{"formula": "Co2FeMn", "sg": "P4/mmm", "xc": "r²SCAN", "volume [Å³ per atom]": 11.5}
{"formula": "Sr2SiTe2S2", "sg": "P21/m", "xc": "r2SCAN+rVV10 shifted to the HSE06 gap", "refractive index at 589 nm (along b)": 2.53, "refractive index at 589 nm (perpendicular to the bc plane)": 2.58, "refractive index at 589 nm (along c)": 2.84}
{"formula": "Rh2RaO6", "sg": "P-31m", "xc": "r²SCAN", "sizes of spin moments (with spin-orbit coupling, Rh) [μB]": 0.43}
{"formula": "PdSrSi", "sg": "P213", "xc": "SCAN+rVV10", "density of states within about 0.4 eV of the Fermi level [states/eV per atom]": 0.285}
{"formula": "SnBa3S4", "sg": "Pmm2", "case": "at p = 6 GPa", "xc": "GGA-PBEsol", "remark": "without LO-TO splitting", "highest zone-center phonon [cm⁻¹]": 283}
{"formula": "Nb5SrO8", "sg": "P4/m", "xc": "r²SCAN", "rms displacement along one axis at 298 K (Sr) [Å]": 0.131, "rms displacement along one axis at 298 K (Nb) [Å]": 0.055, "rms displacement along one axis at 298 K (O) [Å]": 0.074}
{"formula": "K2CaSi2O8C", "sg": "P6322", "xc": "r²SCAN", "electron effective mass [electron masses]": 0.57}
{"formula": "Ba3Au2Al3", "sg": "Cmcm", "xc": "r²SCAN", "volume [Å³ per atom]": 29.7}
{"formula": "Al3Co4Si", "sg": "R3", "case": "shear strain of +1.8% between the [1-100] and [0001] directions", "xc": "r2SCAN+rVV10", "density of states within about 0.2 eV of the Fermi level [states/eV per atom]": 0.750, "energy relative to the unstrained cell [meV/atom]": 1.259, "shear stress [GPa]": 1.954}
{"formula": "Al2In2Y3", "sg": "C2/m", "xc": "r²SCAN", "colour CIELAB (L*)": 75, "colour CIELAB (a*)": 2, "colour CIELAB (b*)": 4, "colour CIELAB (C*)": 4}
{"formula": "PbPt5Si", "sg": "P4/mmm", "xc": "r²SCAN", "electrons per atom (filled shells, Pt 5d)": 9.1, "band centre from the Fermi level (filled shells, Pt 5d) [eV]": -3.41, "electrons per atom (filled shells, Pb 6s)": 1.6, "band centre from the Fermi level (filled shells, Pb 6s) [eV]": -9.06, "electrons per atom (filled shells, Pb 6p)": 2.4, "band centre from the Fermi level (filled shells, Pb 6p) [eV]": -4.86}
{"formula": "ZnAgCd2Ba", "sg": "Fmm2", "xc": "HSE", "volume [Å³ per atom]": 26.5}
{"formula": "tetragonal BaTiO3(110) covered by BaCu2Se2(100)", "xc": "r2SCAN+rVV10 with HSE06 band edges", "valence offset (film less substrate) [eV]": 3.09, "conduction offset (film less substrate) [eV]": 1.50}
{"formula": "wolframite-type MoNiO4 (0 1 0) surface", "case": "top layer 2 O, then Ni, from the bulk band edges", "xc": "r2SCAN+U", "surface electron affinity [eV]": 4.32}
{"formula": "In2Bi3Au3", "sg": "Pmmm", "xc": "OFR2", "density of states within about 0.4 eV of the Fermi level [states/eV per atom]": 0.451}
{"formula": "AuRhNb6", "sg": "Pm-3", "case": "point defect Pt_{Au}, 1 of 4 replaced", "xc": "HSE", "density of states within about 0.4 eV of the Fermi level [states/eV per atom]": 0.763}
{"formula": "Ga2AsPO6", "sg": "R3m", "xc": "r²SCAN", "volume [Å³ per atom]": 12.5}
{"formula": "In4Ir", "sg": "Im-3m", "xc": "optB88-vdW", "remark": "doubtful", "density of states within about 0.2 eV of the Fermi level [states/eV per atom]": 0.899}
{"formula": "GeO", "sg": "Imm2", "xc": "r2SCAN+rVV10", "electron mass within layers [m_e]": 0.62, "electron density of states mass [m_e]": 1.8, "effective density of conduction states at 300 K [per cm³]": 5.9e+19, "distance to the next conduction band [eV]": 0.47, "hole mass [m_e]": 1.3, "hole mass within layers [m_e]": 2.8}
{"formula": "YCa3", "sg": "P4/nmm", "xc": "r²SCAN", "volume [Å³ per atom]": 40.4}
{"formula": "Mn4TmSi2 (2 1 1) surface", "sg": "P42/mnm", "xc": "r²SCAN", "work function [eV]": 4.10}
{"formula": "CaB4Se7", "sg": "Pmn21", "xc": "r²SCAN", "electrons per atom (filled shells, B 2p)": 2.4, "electrons per atom (filled shells, Se 4p)": 4.3, "band centre from the valence band top (filled shells, Se 4p) [eV]": -2.91}
{"formula": "double perovskite WCuSr2O6", "xc": "r²SCAN", "volume [Å³ per atom]": 12.5, "measured": "volume = 12.40 Å³/atom (diffraction)"}
{"formula": "InCo4Ti5", "sg": "P4/mmm", "xc": "r²SCAN", "field gradient Vzz (In) [×10²¹ V/m²]": -7.53, "field gradient's asymmetry (In)": 0.00, "quadrupole coupling size (In) [MHz]": 140, "highest NQR line (In) [MHz]": 23.4}